Na2GeBr2Cl2 [Cmmm] was studied in DFT-HSE06, where its computed Eg (direct) equals 3.882 eV.
Experiment gives unstrained LaGaO3 (Pnma) a band gap of 4.4 eV. rhombohedral perovskite lanthanum gallium oxide (+3.6% shear deformation between [0001] and [1-100]) was studied in WC, where its computed Eg (direct) equals 3.690 eV.
C2H4N2O2 [P21/c, no. 14] (at 1.5 GPa) was studied in DD-RSH-CAM, where its computed Eg (direct) equals 6.937 eV.
As2O6PdSr [R3m, no. 160] was studied in DFT (LDA), where its computed Eg (direct) equals 1.028 eV.